Calculated properties

* BaAl in Cmcm: GGA-PBEsol mean atomic volume 35.7 Å³/atom
* PbTaNO2 in #123: LDA mean atomic volume 12.9 Å³/atom
* Ta2ReB2 in #127: r²SCAN mean atomic volume 11.9 Å³/atom
* rhombohedral bismuth triiodide: GGA-PBE mean atomic volume 51.9 Å³/atom; vs experimental value: volume 42.23 Å³/atom (diffraction)
* PbCdSnS3 in #156, -1.5% (0001) biaxial strain: LDA mean atomic volume 22.0 Å³/atom
* Ca2RuAsO6 in C2/m: MACE-MPA-0 (machine-learned potential) mean atomic volume 11.5 Å³/atom
* Ba2Pt3CuSn4 in #115, at p = 1.5 GPa: HSE06 mean atomic volume 23.6 Å³/atom
* tetragonal V2O(PO4): r²SCAN+U mean atomic volume 11.3 Å³/atom
* Zr2V4Mo2Si3Ge in #5: GGA-PBEsol mean atomic volume 15.0 Å³/atom
* HfZrC2 in #166: r²SCAN mean atomic volume 12.8 Å³/atom
* wurtz-stannite Cu2MgSiS4: r²SCAN mean atomic volume 18.6 Å³/atom; vs experimental value: volume 18.83 Å³/atom (293 K, diffraction)
* InAl2GaN2Sb2 in #6: GGA-PBEsol mean atomic volume 19.5 Å³/atom
* Ga2Sc3N5 in #12: mBEEF mean atomic volume 10.7 Å³/atom
* Tl2GeIBr3 in #107: r²SCAN+rVV10 mean atomic volume 34.8 Å³/atom
* Co4Ni in #71, +1.6% (100) biaxial strain: GGA-PBEsol mean atomic volume 10.6 Å³/atom
* La3BiCu2O8 in #38: r²SCAN mean atomic volume 14.3 Å³/atom
* C5Cl3MnO5Sn in #14, +1% (001) biaxial strain: r²SCAN+rVV10 mean atomic volume 19.1 Å³/atom; vs experimental value: unstrained C5Cl3MnO5Sn (P21/c): volume 20.69 Å³/atom (diffraction)
* Y6Ga2S in #14: r²SCAN mean atomic volume 27.1 Å³/atom
* wurtzite zinc telluride in #186, +2.4% (0001) biaxial strain: r²SCAN mean atomic volume 29.6 Å³/atom; vs experimental value: unstrained ZnTe (P63mc): volume 27.59 Å³/atom (diffraction)
* CsCl-type YCd: r²SCAN mean atomic volume 26.1 Å³/atom; vs experimental value: volume 25.72 Å³/atom (diffraction)
* Au3Ag2 in C2/m, at 8 GPa: r²SCAN mean atomic volume 16.5 Å³/atom
* Zn2SSe in P3m1, at 4 GPa: r²SCAN mean atomic volume 20.1 Å³/atom
* Hf3AuN in #221: r²SCAN mean atomic volume 16.8 Å³/atom
* HfSn4Se10 in #164, +1.5% (0001) biaxial strain: rev-vdW-DF2 mean atomic volume 26.5 Å³/atom
* HfCu4Zn4 in #139: r²SCAN mean atomic volume 13.7 Å³/atom
* TiZr3SeTe7 in #6: rVV10 mean atomic volume 29.9 Å³/atom
* MgBeAlNbN4 in #7: r²SCAN mean atomic volume 11.0 Å³/atom
* CoGaAl in #160: r²SCAN mean atomic volume 14.5 Å³/atom
* V10InGa in #12, -2% (100) biaxial strain: PET-OMAD-S (machine-learned potential) mean atomic volume 13.4 Å³/atom
* palladium diselenide (PdSe2) in #61, +1% [100] uniaxial strain: r²SCAN mean atomic volume 20.2 Å³/atom; vs experimental value: unstrained PdSe2 (Pbca): volume 21.20 Å³/atom (diffraction)
* Fe3Ni2Si3 in #193: GGA-PBEsol mean atomic volume 11.0 Å³/atom
* Co4PdNi in #187: GGA-PBEsol mean atomic volume 11.3 Å³/atom